With rev-vdW-DF2, we obtain for ZnBa2P2 (space group Ibam, no. 72) a calculated band gap of 0.62 eV.

With HSE06, we obtain for CuAu-type copper gallium selenide a calculated band gap of 0.95 eV. Experiment gives CuGaSe2 (chalcopyrite, I-42d) a band gap of 1.68 eV (300 K).

With HSE06+D3(BJ), we obtain for 2H-WSSe a calculated band gap of 1.29 eV. As measured, WSSe (P3m1) has an optical gap of 1.84 eV (film, 1 layer, photoluminescence band centre).

Calculations on BaSi6ON8 (space group Imm2, no. 44) with HSE06 yield a calculated band gap of 5.62 eV.

With r2SCAN+rVV10, we obtain for EuSb2O4Cl (space group P4/mmm, no. 123) a calculated band gap of 0.17 eV.

Calculations on 2H-tin(IV) sulfide (space group P-3m1, no. 164) with r2SCAN+D3(BJ) yield a calculated band gap of 1.78 eV. When it is measured, the band gap is 2.22 eV (CdI2 type, single crystal, 300 K, indirect, allowed transitions, optical absorption).

With HSE06@PBE, we obtain for a (001) slab of cubic zirconium oxide sulfide (t_film = 5.7 Å) a calculated band gap of 3.52 eV.

With r²SCAN, we obtain for SnGeO4 (space group P-421m) a calculated band gap of 1.78 eV.

Calculations on Ca3SbP (space group Pnma, no. 62) with HSE06 yield a calculated band gap of 1.74 eV.

Calculations on KF5 (space group I4/mmm, no. 139) with vdW-DF3-opt2 yield a calculated band gap of 1.56 eV.

Calculations on NiAsP (space group Cc) with HSE06 yield a calculated band gap of 1.24 eV.

Calculations on CaGaSiH (space group P3m1) with HSE06+D3(BJ) yield a calculated band gap of 0.63 eV.

Calculations on yttrium palladium bismuthide (YPdBi) (space group F-43m, no. 216) (fixed YNiBi cell) with PBEsol0 yield a calculated band gap of 1.05 eV. In the lab, unstrained YPdBi (F-43m) shows a band gap of 0.1 eV (4.6 K, scanning tunnelling spectroscopy).

With HSE06, we obtain for a free-standing 2D crystal of hafnium nitride bromide (HfNBr) a calculated band gap of 3.19 eV.

With PBEsol+D3(BJ), we obtain for Zn4S3Se (space group Pm, no. 6) a calculated band gap of 2.08 eV.

Calculations on orthorhombic silicon(IV) sulfide (space group Ibam, no. 72) with GW (G0W0@LDA) yield a calculated band gap of 4.25 eV.

With GW (G0W0@PBEsol), we obtain for rutile ZnF2 (space group P42/mnm) (at 2.5 GPa) a calculated band gap of 7.17 eV. Experimentally, ZnF2 (P42/mnm) at ambient pressure has a band gap of 7.0 eV.

With HSE06@PBE, we obtain for tantalum(V) oxide (Ta2O5) (space group Cm, no. 8) a calculated band gap of 5.02 eV. As measured, Ta2O5 (phase not stated) has a band gap of 4.0 eV (n-type).

Calculations on AlBaGeH (space group P3m1, no. 156) (at 4 GPa) with HSE06 yield a calculated band gap of 1.20 eV.

Calculations on aluminium (Al) (-1% uniaxial deformation along [001]) with r²SCAN yield a calculated band gap of 0.00 eV. Measurements on unstrained Al (Fm-3m) find a band gap of 0 eV (a metal, no gap).

Calculations on AlRbS2 (space group C2/c, no. 15) with HSE06 yield a calculated band gap of 4.32 eV.

Calculations on RhTi2H2 (space group I4/mmm, no. 139) with r²SCAN yield a calculated band gap of 0.00 eV.

Calculations on SbS3F5 (space group C2, no. 5) with r2SCAN+D4 yield a calculated band gap of 0.56 eV.

With HSE06, we obtain for HgRbF3 (space group P21/m, no. 11) a calculated band gap of 4.10 eV.

With HSE06, we obtain for bismuth disulfide (BiS2) (space group C2/m, no. 12) a calculated band gap of 1.71 eV. In the lab, it shows a band gap of 1.1 eV (monoclinic high-pressure phase, powder, UV-Vis-NIR spectroscopy).

With r2SCAN+D4, we obtain for rhodium(III) oxide hydroxide (RhO(OH)) (space group R3m, no. 160) a calculated band gap of 1.55 eV.

With revTPSS, we obtain for Pd2BaGe2 (space group I4/mmm, no. 139) (at 8 GPa) a calculated band gap of 0.00 eV.

With r²SCAN, we obtain for Ni2PtPdCo2Fe2 (space group R3m, no. 160) (periodic 1/1 multilayer) a calculated band gap of 0.00 eV.

Calculations on rock-salt KCl (space group Fm-3m) (at 2 GPa) with PBEsol yield a calculated band gap of 5.39 eV. In experiments on KCl (NaCl type, Fm-3m) at ambient pressure, the band gap is 8.5 eV.

With r²SCAN, we obtain for barium magnesium tetrafluoride (BaMgF4) (space group Cmcm, no. 63) a calculated band gap of 8.16 eV. In the lab, BaMgF4 (Cmc21) shows an optical gap of 9.5 eV (absorption onset from transmission and excitation spectra).

With HSE06, we obtain for SnGa2SiS6 (space group P1, no. 1) a calculated band gap of 3.35 eV.

With HSE06, we obtain for zinc-blende ZnS (space group F-43m) (+1.5% biaxial strain in the (001) plane) a calculated band gap of 3.36 eV. In the lab, unstrained ZnS (β, F-43m) shows a band gap of 3.6 eV (0 K).